DFT results

With r2SCAN shifted to the HSE06 gap, we obtain for SrZrN2 (space group I-42d) an absorption threshold for vertical transitions at α = 1 μm⁻¹ of 3.67 eV, a theoretical onset energy in excess of the band gap Eg of 0.48 eV, an absorption threshold for vertical transitions at α = 10 μm⁻¹ of 3.87 eV, a direct contribution to the absorption coefficient at 589 nm of 0.00 per μm and a maximum theoretical PV efficiency for a 0.5-micrometer-thick absorber (direct absorption only) of 0.7 %.

In the lab, CaSiN2 (Pbca) shows an optical gap of 4.5 eV (at an unstated temperature, by diffuse reflectance) and an optical gap of 4.16 eV (orthorhombic, approximate value, diffuse reflection spectrum). With HSE06, we obtain for orthorhombic CaSiN2 a theoretical direct band gap of 4.75 eV and a theoretical electronic band gap Eg with SOC included of 4.75 eV.

With r2SCAN+rVV10, we obtain for Fm-3m LiF(100) on Pm-3m LaAlO3(100), fit 3 a work of separation of 1.42 J/m², a shortest interatomic distance across the interface of 1.92 Å and an interface dipole potential step ΔV of -1.09 eV.

Calculations on Mg3Cu (space group Pnma, orthorhombic) with r2SCAN yield a L* value of 93, an a* coordinate in CIELAB color space of 0.00, a CIELAB b* of 0.00 and a colour coordinate C* (CIELAB) of 0.00.

Calculations on Sc3Ni2PdSn3 (space group P-62m) with r2SCAN yield a Sc 3d contribution to N(EF) in states per eV per Sc atom of 0.38, a Ni 3d contribution to N(EF) in states per eV per Ni atom of 0.31, a Pd 4d contribution to N(EF) in states per eV per Pd atom of 0.13, a Sn 5s contribution to N(EF) in states per eV per Sn atom of 0.036 and a Sn 5p contribution to N(EF) in states per eV per Sn atom of 0.19.

Calculations on Rb2MgGeTe4 (space group I-42m, tetragonal) (-1.6% (100) biaxial strain) with PBEsol yield an E_strained − E_unstrained of 2.361 meV per atom and an avg. in-plane stress (+ = tension) of -0.711 GPa.

Calculations on PbPtO4 (space group I41md) with r2SCAN+rVV10 yield a theoretical energy gap of 0.69 eV.

With ωB97X, we obtain for AlGaN2 (space group P3m1, trigonal) a theoretical energy gap of 8.31 eV.

Calculations on P42/mnm TiO2(100) on C2/c GdNbO4(010) with r2SCAN+rVV10 with HSE06 band edges (remark: 4f levels left out) yield a band offset VBM(TiO2) − VBM(GdNbO4) of 0.543 eV and a band offset CBM(TiO2) − CBM(GdNbO4) of -1.27 eV.

Calculations on InGa2B2N5 (space group R3m, rhombohedral) (1.5 GPa) with r2SCAN yield a theoretical energy gap of 1.36 eV.

Measurements on SiO2 (amorphous, fused silica) find a band gap of 9.0 eV (298 K). Calculations on moganite (SiO2) (space group C2/c) with DD-PBE0 yield a theoretical energy gap of 10.36 eV.

Calculations on the Pbam PbZrO3(001)/I-42d ZnSnAs2(100) heterointerface with r2SCAN+rVV10 with HSE06 band edges yield a band offset VBM(PbZrO3) − VBM(ZnSnAs2) of -1.87 eV and a band offset CBM(PbZrO3) − CBM(ZnSnAs2) of 1.02 eV.

Calculations on LuHfNbO6 (space group P-31c, trigonal) with r2SCAN yield an εs of 29.0.

Calculations on the Ima2 Sr2In2O5(100)/Pm-3m PbTiO3(110) heterointerface with r2SCAN+rVV10 with HSE06 band edges yield a band offset VBM(Sr2In2O5) − VBM(PbTiO3) of 0.26 eV and a band offset CBM(Sr2In2O5) − CBM(PbTiO3) of -0.14 eV.

As measured, unstrained ZnTe (F-43m) has a density of 5.636 g/cm³ (300 K). With HSE06, we obtain for ZnTe (space group P6422, hexagonal) (+2.4% (11-20) biaxial strain) a lattice constant a of 4.373 Å, a unit cell dimension c of 9.963 Å, a ρ of 5.949 g cm⁻³, an average nearest-neighbor distance of 2.719 Å, a shortest Te–neighbor distance in the first coordination shell of 2.709 Å and a first-shell Te bond distance (max.) of 2.741 Å.

With HSE06, we obtain for a vacant lanthanum site neighboring interstitial hydrogen in A-La2O3 (remark: the host may rearrange around v_La–H_i(0)) a net magnetic moment of the defect with charge 0 of 0 Bohr magnetons.

With r2SCAN+U, we obtain for Li4GaCr3O8 (space group P2/m, monoclinic) a net spin moment of 0.00 Bohr magnetons per atom.

Calculations on Y3RuIn (space group Fmmm, orthorhombic) with r2SCAN yield a NN In–In separation of 2.73 Å and an Y–Ru nearest-neighbor distance of 2.84 Å.

With PBEsol+DMFT, we obtain for NiV2F12 (space group P-1, triclinic) a largest local d moment surviving at long times in the paramagnet of 1.892 Bohr magnetons and a largest unscreened (instantaneous) d-shell local moment of 1.922 Bohr magnetons.

Calculations on BaIn2P2 (space group P21/c, monoclinic) with r2SCAN+rVV10 yield a distance to the convex hull of 35 meV per atom, an atomisation energy per atom of 3.66 eV/atom and a ρ of 5.19 g cm⁻³.

Calculations on electrons in ZnC2O4N4H6 (space group Pc) with r2SCAN + spin-orbit coupling yield a maximum PF/τ at 300 K of 7.7 ×10¹⁰ W/(m K² s), a maximum PF/τ at 600 K of 14 ×10¹⁰ W/(m K² s) and a maximum PF/τ at 900 K of 17 ×10¹⁰ W/(m K² s).

With r2SCAN, we obtain for In3AsSe6 (space group Cm) a V/N of 27.8 Å³ per atom.

With HSE06, we obtain for Li4CuNCl2 (space group Immm) (remark: without LO-TO splitting) a highest optical phonon frequency at Γ of 788 cm-1.

Calculations on sulfur at the bromine position in K2SeBr6 (space group P4/mnc, tetragonal) (4e (0, 0, 0.24), μi from equilibrium with the host's decomposition phases) with r2SCAN+rVV10 with HSE06 band edges yield an energy of defect formation with the Fermi level at the gap centre of 1.03 eV.

Calculations on Pbcm CaNb2O4(011) on P21/c HfO2(10-1) with r2SCAN+rVV10 yield a work of separation of 2.80 J/m², a shortest interatomic distance across the interface of 1.96 Å and an interface dipole potential step ΔV of 0.31 eV.

With r2SCAN, we obtain for MgZr3O (space group Cmcm, orthorhombic) a Bader partial charge averaged over Mg sites of 1.36 e, a Bader partial charge averaged over Zr sites of 0.05 e and a Bader partial charge averaged over O sites of -1.51 e.

With PBEsol, we obtain for Ga2AlSb3 (space group Cm, monoclinic) a formation enthalpy of -0.11 eV/atom.

Calculations on Fe4B3 (space group C2/c, monoclinic) with r2SCAN yield an elastic shear modulus of 145 GPa, a Young's modulus of elasticity of 354 GPa, a Poisson ratio of 0.22, a ρ of 7.02 g cm⁻³, a K of 209 GPa and a universal anisotropic index of 0.16.

With r2SCAN with HSE06 band edges, we obtain for Cl on O's site in SrZn2O3 (space group Immm) (site 2c at 0.5 0.5 0, in the growth that favours it most) (remark: further charges may be stable) an energy of defect formation with the Fermi level at the gap centre of 1.33 eV.

With HSE06, we obtain for Y2NS (space group R3m, rhombohedral) a V/N of 17.7 Å³ per atom.

With PET-OMAD-S (machine-learned potential), we obtain for Hf3ScP4 (space group P3m1) a compression modulus of 133 GPa.

Calculations on Ag5SiO4 (space group Pnnm, orthorhombic) with r2SCAN shifted to the HSE06 gap yield a theoretical onset energy in excess of the band gap Eg of 0.54 eV, an absorption threshold for vertical transitions at α = 10 μm⁻¹ of 2.40 eV, a direct contribution to the absorption coefficient at 589 nm of 2.1 per μm and a maximum theoretical PV efficiency for a 0.5-micrometer-thick absorber (direct absorption only) of 16.9 %.